C2F3N (P2_1/c, No. 14), 1.5 GPa by HSE06+D3(BJ) -> theoretical E_g^dir 8.606 eV
rhombohedral arsenic, free-standing 2D crystal, 1L nanosheet by HSE06+D3(BJ) -> theoretical E_g^dir 2.871 eV [measured: bulk As (Cmce): band gap 0.29 eV (quoted from a scanning tunnelling study)]
ordered Hg0.6Zn0.4S (R3m, No. 160), +2% (11-20) biaxial strain, out-of-plane dimension fixed by HSE -> theoretical E_g^dir 0.885 eV, energy difference ΔE with respect to the unstrained lattice 8.127 meV atom⁻¹, mean in-plane normal stress in the tension-positive convention 2.746 GPa
BaSrMgAs2 (barium strontium magnesium arsenide) (Cmc2_1, No. 36), 1.5 GPa by HISS+SOC -> theoretical E_g^dir 1.876 eV